First-principles data

With HSE12, we obtain for a (0001)-oriented VSn2 surface (space group P6_222, #180) (film thickness 4.9 Å) (remark: doubtful) a work function of 4.20 eV.
With r2SCAN+U, we obtain for Mg2NiNb2O8 (space group C2/c, #15) (T/K = 600) a frequency below which heat is carried (50%) of 74 cm-1 and a frequency below which heat is carried (90%) of 319 cm-1.
With HSE06+SOC, we obtain for valence-band holes in Sr2Bi2O2Te3 (space group C2/m, #12) a Seebeck coefficient at 600 K (doping 1e+18 per cm³) of 540 μV/K, a Seebeck coefficient at 600 K (doping 1e+19 per cm³) of 346 μV/K, a Seebeck coefficient at 600 K (doping 1e+20 per cm³) of 176 μV/K and a Seebeck coefficient at 600 K (doping 1e+21 per cm³) of 59 μV/K.
With r2SCAN+rVV10, we obtain for ZrO2(001) (P4_2/nmc)/SrRuO3(101) (Pnma) (remark: an idealized interface; this method failed its lab check) an inverse interface capacitance with relaxed ions of 0.4 m²/F and an added equivalent oxide thickness with relaxed ions of 0.1 Å.
Calculations on La2Ni4Sb3P (space group P-4m2, #115) with r2SCAN yield an electrons per atom (filled shells, Sb 5s) of 1.5, a band centre from the Fermi level (filled shells, Sb 5s) of -10.12 eV, an electrons per atom (filled shells, Sb 5p) of 3.5, a band centre from the Fermi level (filled shells, Sb 5p) of -3.71 eV, an electrons per atom (filled shells, P 3p) of 3.6 and a band centre from the Fermi level (filled shells, P 3p) of -3.97 eV.
With AM05, we obtain for Cu substituting for Ni in Ni2GaO4 (space group I41/amd) (1 in 8) (remark: doubtful: it includes the strain energy of another functional's geometry) a substitution energy of 0.87 eV.
Calculations on Mg2CoSn (space group P63/mmc) with r2SCAN yield a shear modulus of 45.3 GPa, a Young's modulus of 112 GPa, a Poisson ratio of 0.24, a density of 5.16 g/cm³, a hydrostatic bulk modulus of 69.7 GPa and a universal anisotropy index of 0.20.
Calculations on C12H7ClFN3 (space group P-1) with r2SCAN+rVV10 yield a mean Bader basin volume (C) of 9.8 Å³, a mean Bader basin volume (H) of 6.1 Å³, a mean Bader basin volume (N) of 13.3 Å³, a mean Bader basin volume (Cl) of 29.0 Å³ and a mean Bader basin volume (F) of 16.3 Å³.
Calculations on Rb2Ga2P2S9 (space group Pmn2_1, #31) with r2SCAN and r2SCAN+rVV10 (remark: signs depend on the cell's orientation) yield a Pockels coefficient (r51) of 2.22 pm/V, a Pockels coefficient (r33) of -2.05 pm/V, a Pockels coefficient (r13) of 1.81 pm/V, a Pockels coefficient (r42) of -1.07 pm/V and a Pockels coefficient (r23) of -0.24 pm/V.
With r2SCAN, we obtain for Zr4InAsN2 (space group P-6m2) a volume of 16.7 Å³/atom.
Calculations on VW2Ru5B2 (space group P4/mbm, #127) with r2SCAN yield a net magnetic moment of 0.00 μB/atom.
Calculations on Ba6PuO8 (space group Fm-3m, #225) with r2SCAN+U yield a formation energy of -3.00 eV/atom.
As measured, ZnIn2Se4 (I-4) has a volume of 26.60 Å³/atom (diffraction). With MACE-MPA-0 (machine-learned potential), we obtain for defect stannite ZnIn2Se4 (space group I-42m) a volume of 28.8 Å³/atom.
With HSE06, we obtain for tin-site aluminum in SrSnSi3O9 (space group P-6c2, #188) (remark: further charges may be stable) a transition level above valence band (0/-1) of 0.93 eV and a transition level below conduction band (0/-1) of 4.79 eV.
With r2SCAN, we obtain for Y2Zn5Sn (space group Cmcm, #63) a field gradient Vzz (Sn) of -4.73 ×10²¹ V/m² and a field gradient's asymmetry (Sn) of 0.21.
Calculations on Tl3LaEr2Te6 (space group C2/m, #12) with r2SCAN+rVV10 yield a formation energy of -1.25 eV/atom.
Calculations on MgGePAs (space group I212121) with PBEsol yield a calculated band gap of 1.16 eV.
With r2SCAN, we obtain for Zr4ZnC3 (space group P63/mmc) a calculated band gap of 0.00 eV.
With r2SCAN, we obtain for YHf2Ni9 (space group R-3m, #166) a volume of 13.2 Å³/atom.
With r2SCAN+SOC, we obtain for valence-band holes in β-zinc tetraborate a Seebeck coefficient at 600 K (doping 1e+18 per cm³) of 696 μV/K, a Seebeck coefficient at 600 K (doping 1e+19 per cm³) of 498 μV/K, a Seebeck coefficient at 600 K (doping 1e+20 per cm³) of 302 μV/K and a Seebeck coefficient at 600 K (doping 1e+21 per cm³) of 126 μV/K.
Calculations on Ba2Sr3Si7 (space group P-62m, #189) with r2SCAN yield a formation energy of -0.50 eV/atom.
Calculations on RhSiTe3 (space group R-3, #148) with r2SCAN+rVV10 yield a gap slope with pressure of -288 meV/GPa, a calculated gap slope with log volume of 7.38 eV, a calculated least direct gap slope with log volume of 3.11 eV and a hydrostatic bulk modulus of 25.7 GPa.
Calculations on valence-band holes in Tl2HgSnTe4 (space group I-42m, #121) with r2SCAN+SOC (remark: The undoped crystal's own electrons and holes change the coefficient by 10 μV/K or more up to 10¹⁸ per cm³ at 300 K, up to 10¹⁹ at 600 K and up to 10²⁰ at 900 K, and the second set's often at heavier doping and lower temperature too. Those values, of which some even have their sign reversed, hang on the gap, and on giving electrons and holes the same relaxation time. r2SCAN usually makes a gap too narrow. HSE06 gives these bands a gap of 0.38 eV) yield a Seebeck coefficient at 300 K (doping 1e+18 per cm³) of 253 μV/K, a Seebeck coefficient at 300 K (doping 1e+19 per cm³) of 213 μV/K, a Seebeck coefficient at 300 K (doping 1e+20 per cm³) of 68 μV/K and a Seebeck coefficient at 300 K (doping 1e+21 per cm³) of 39 μV/K.
Calculations on Ag2Zn3Al2 (space group C2/m, #12) with r2SCAN yield a unscreened plasma energy of free electrons of 7.19 eV, a least unscreened plasma energy over polarisations of 5.93 eV, a lowest plasmon of 11.92 eV, a plasmonic quality −ε1/ε2 at 633 nm of 0.78, a sunlight absorbed by an opaque piece of 22 % and a daylight through a 10 nm film of 13 %.